First-principles data

[r2SCAN] Sr5O4 in I4/m: volume = 20.2 Å³/atom
[SevenNet-0 (machine-learned potential)] Ta2O5 in Cmmm, at 6 GPa: volume = 13.8 Å³/atom [observed: Ta2O5 (Pmmm) at ambient pressure: volume 12.73 Å³/atom (diffraction)]
[r2SCAN+rVV10] PdCaSb2 in Cmcm: volume = 25.1 Å³/atom
[HSE06] V3Ag2 in I4/mmm: volume = 15.0 Å³/atom
[r2SCAN] Al2Si in Imma: volume = 17.4 Å³/atom
[HSEsol] BiIn5Au6 in R32: volume = 22.2 Å³/atom
[r2SCAN+rVV10] C18H14F4I2N2S2 in P-1: volume = 12.4 Å³/atom [observed: volume 13.04 Å³/atom (180 K, diffraction)]
[r2SCAN] CuNaS2 in Pnnm: volume = 19.7 Å³/atom
[r2SCAN] Li2PdY3 in P4/mmm: volume = 24.3 Å³/atom
[SevenNet-0 (machine-learned potential)] BaSr5O2S4 in Cm: volume = 25.2 Å³/atom
[rev-vdW-DF2] HfTeCl2 in R3m: volume = 22.5 Å³/atom
[PBEsol] InAu2Zr3 in P4/mmm: volume = 19.7 Å³/atom